Within r2SCAN+U, lanthanum cobalt manganese oxide (La<sub>2</sub>CoMnO<sub>6</sub>) in R-3 is found to have an electric field gradient V<sub>zz</sub> at O of 6.63 ×10²¹ V/m², a quadrupole asymmetry parameter for oxygen of 0.25, an O NQCC (absolute value) of 4.10 MHz and a highest NQR transition frequency for O of 1.22 MHz.

Within hybrid DFT (HSE06), an interstitial chlorine atom in amorphous HfSiO<sub>4</sub> (avg. over sites) (remark: this method failed its lab check; a learned potential made the glass) is found to have an effective electron–electron correlation energy U (charge state 0) of -0.64 eV.

Within DFT (r2SCAN), zircon lutetium vanadate (uniaxially strained by -1% along [110]) (remark: doubtful) is found to have a hole effective mass (harmonic mean over directions) of 6.504 m_0.

BaCaTi<sub>2</sub>O<sub>6</sub> (barium calcium titanium oxide) in Pmm2 was studied in GW (G₀W₀@PBE), where its computed band gap equals 3.98 eV.

Electrons in the conduction band of KZnCO<sub>3</sub>F in P-6c2 was studied in r2SCAN + spin-orbit coupling, where its Seebeck coefficient S at T = 900 K and doping concentration 1e+18 cm⁻³ equals -568 uV/K, its Seebeck coefficient S at T = 900 K and doping concentration 1e+19 cm⁻³ equals -371 uV/K and its Seebeck coefficient S at T = 900 K and doping concentration 1e+20 cm⁻³ equals -184 uV/K.

Within DFT (r2SCAN), SrNi<sub>2</sub>Ge<sub>2</sub> (strontium nickel germanide) in I4/mmm is found to have a resistivity at 300 K with current parallel to a of 38 μΩ cm and a resistivity parallel to c at 300 K of 40 μΩ cm.

ReTl<sub>2</sub>Cl<sub>5</sub>F in I4mm was studied in r2SCAN+rVV10, where its E_above_hull equals 20 meV per atom, its cohesive energy per atom equals 3.56 eV atom⁻¹, its theoretical density equals 5.89 g/cm³ and its SOC-corrected formation energy equals -1.272 eV atom⁻¹.

Within DFT (r2SCAN), In<sub>2</sub>CuAgSe<sub>2</sub>Te<sub>2</sub> in C2 is found to have a mean Se–neighbor distance (4 nearest neighbors) of 2.602 Å.

Within DFT (r2SCAN), the Cr-Rh-Pt compound CrRhPt<sub>2</sub> in I4/mmm is found to have a DOS at E<sub>F</sub> with SOC of 1.06 per eV per atom and an E<sub>coh</sub> with spin-orbit coupling of 5.02 eV atom⁻¹.

K<sub>2</sub>PtRh<sub>2</sub>O<sub>6</sub> (potassium platinum rhodium oxide) in C2/m was studied in DFT (r2SCAN), where its E_above_hull equals 0.0 meV per atom, its cohesive energy per atom equals 4.39 eV atom⁻¹, its theoretical density equals 6.34 g/cm³ and its SOC-corrected formation energy equals -1.187 eV atom⁻¹.

Within r2SCAN+rVV10, scandium thiophosphate (ScPS<sub>4</sub>) in P-1 is found to have a r.m.s. amplitude of vibration of scandium parallel to the a axis at 298 K of 0.096 Å, a Sc rms displacement from equilibrium along b, ⟨u_b²⟩^(1/2), at 298 K of 0.107 Å, a 298 K rms displacement ⟨u_c²⟩^(1/2) of scandium atoms of 0.132 Å, a r.m.s. amplitude of vibration of phosphorus parallel to the a axis at 298 K of 0.094 Å, a P rms displacement from equilibrium along b, ⟨u_b²⟩^(1/2), at 298 K of 0.100 Å and a 298 K rms displacement ⟨u_c²⟩^(1/2) of phosphorus atoms of 0.123 Å.

C6H5O7PSSn2 in P-1 was studied in r2SCAN+rVV10 shifted to the HSE06 gap, where its 589 nm refractive index along an indicatrix axis inclined at 21° to a equals 1.77, its principal refractive index at 589 nm (13° from b) equals 1.92 and its n at 589 nm along the indicatrix axis 28° from the crystallographic c axis equals 2.00.

Li<sub>4</sub>TaNb<sub>3</sub>O<sub>12</sub> (lithium tantalum niobium oxide) in R3 was studied in hybrid DFT (HSE06), where its computed band gap equals 5.13 eV. In experiments on LiNb0.75Ta0.25O3 (alloy, R3c), the band gap is 4.1 eV (diffuse reflectance).

Ga<sub>16</sub>Mg<sub>7</sub>CaSi<sub>8</sub>As<sub>32</sub> in I-42m was studied in r2SCANh, where its computed band gap equals 1.61 eV.

Within DFT (PBEsol), Zr3GeO8 in I-42m (+1.6% uniaxial strain along [001]) is found to have a volume per atom of 10.9 Å3/atom. Experiment gives unstrained Zr3GeO8 (I-42m) a volume of 10.91 Å³/atom (diffraction).

Within DFT (r2SCAN), CuPaGeO in P4/nmm is found to have a DOS(E<sub>F</sub>) of 0.22 per eV per atom.

InAl4As4Sb in I-4m2 was studied in DFT (PBEsol), where its softest optical mode frequency at q = 0 (negative if unstable) equals 50.77 cm-1.

strontium phosphinate (Sr(H<sub>2</sub>PO<sub>2</sub>)<sub>2</sub>) in C2/c was studied in r2SCAN+rVV10, where its Pugh's ratio B/G equals 1.47, its longitudinal acoustic velocity equals 4.02 km/s, its transverse sound velocity equals 2.40 km/s, its average sound velocity equals 2.66 km/s, its Debye temperature (Θ<sub>D</sub>) equals 345 K and its glass limit of κ<sub>lat</sub> equals 0.94 W/(m K).

Within MS-PBEl, the (110) surface of GdAu2In in Fm-3m (4.9 Å film) (remark: doubtful: it includes the strain energy of another functional's geometry) is found to have a specific surface energy of 0.88 J m⁻².

Rb<sub>2</sub>CsSb<sub>2</sub>Br<sub>9</sub> in P-3m1 was studied in r2SCAN+rVV10, where its E_above_hull equals 9 meV per atom, its cohesive energy per atom equals 2.83 eV atom⁻¹, its theoretical density equals 4.18 g/cm³ and its SOC-corrected formation energy equals -1.293 eV atom⁻¹.

Within DFT (r2SCAN), the Ti-Rh compound Ti<sub>2</sub>Rh<sub>3</sub> in I4/mmm is found to have a G-modulus of 49.8 GPa, an elastic modulus of 138 GPa, a Poisson's ratio σ of 0.39, a theoretical density of 9.16 g/cm³, a bulk modulus −V(∂P/∂V) of 204 GPa and a universal anisotropy index A^U of 2.0.

Sr<sub>3</sub>Au<sub>4</sub>Si<sub>4</sub> (strontium gold silicide) in Immm was studied in DFT (r2SCAN), where its stiffness matrix element C<sub>44</sub> equals 38.3 GPa, its stiffness matrix element C<sub>55</sub> equals 40.4 GPa and its stiffness matrix element C<sub>66</sub> equals 30.5 GPa.

Within DFT (r2SCAN), In<sub>2</sub>AlCrSe<sub>6</sub> (indium aluminum chromium selenide) in C2/c is found to have a stiffness matrix element C<sub>46</sub> of 6.1 GPa.

Within r2SCAN+U, Ni<sub>2</sub>HfSnO<sub>6</sub> (nickel hafnium tin oxide) in R3 is found to have an ω<sub>max</sub> of 727 cm-1, a highest longitudinal-optic mode frequency at the Brillouin zone centre of 727 cm-1, a ⟨ω<sub>ph</sub>⟩ of 353 cm-1, a Debye characteristic temperature from the first moment of the phonon spectrum of 677 K, a maximum phonon gap of 55 cm-1 and a zero-point energy (ZPE) of 65.7 meV per atom.

Mo2InGaO8 in Imm2 (+1.5% shear strain between [001] and [010]) was studied in DFT (PBEsol), where its net magnetic moment μ equals 0.15 μ_B/atom.

A (101) slab of Sc-Cu-Al compound Sc<sub>3</sub>CuAl<sub>2</sub> in P4/mmm (12.3 Å thick film) was studied in hybrid DFT (HSE06), where its computed band gap equals 0.00 eV.

PbSb2Te4 in R-3m was studied in r2SCAN+rVV10, where its ω<sub>max</sub> equals 166 cm-1, its ⟨ω<sub>ph</sub>⟩ equals 84 cm-1, its Debye characteristic temperature from the first moment of the phonon spectrum equals 161 K, its maximum phonon gap equals 0 cm-1, its zero-point energy (ZPE) equals 15.6 meV per atom and its mass-specific isochoric heat capacity at 298 K equals 0.179 kJ/(kg K).

barium zinc diphosphate (BaZnP<sub>2</sub>O<sub>7</sub>) in P-1 was studied in r2SCAN shifted to the HSE06 gap, where its lowest photon energy with direct absorption coefficient α<sub>dir</sub> ≥ 1 μm⁻¹ equals 7.29 eV, its computed optical absorption onset relative to E<sub>g</sub> equals 0.78 eV, its lowest photon energy with direct absorption coefficient α<sub>dir</sub> ≥ 10 μm⁻¹ equals 8.02 eV, its 589 nm absorption coefficient due to k-conserving transitions equals 0.00 per μm and its ideal solar cell efficiency for a 0.5 μm thick absorber with direct absorption only equals 0.0 %.

La on Hf's site next to Si on Hf's site in HfZrO4 in Pc (an ordered alloy) was studied in PBE0 (remark: La_Hf–Si_Hf(-1) can rearrange into a lower defect), where its binding energy E<sub>b</sub> for (La<sub>Hf</sub>-Si<sub>Hf</sub>)′ formed from La<sub>Hf</sub>′ + Si<sub>Hf</sub><sup>×</sup> (energy released on pairing) equals 0.60 eV.

Within BEEF-vdW, In3GaAs4 in I4/mmm (-0.8% biaxial strain in the (001) plane) is found to have an average DOS within approximately ±0.2 eV of the Fermi level of 0.564 states/eV per atom.

amorphous Si73Sc20Ta7 oxide was studied in DFT (r2SCAN) (remark: a learned potential made the glass), where its formation energy E<sub>f</sub> equals -3.038 eV atom⁻¹.

Ni<sub>2</sub>CuAgN (nickel copper silver nitride) in P4/mmm was studied in DFT (r2SCAN), where its absorptive part of the interband relative permittivity at 3 eV equals 7.9 and its absorptive part of the interband relative permittivity at 5 eV equals 7.5.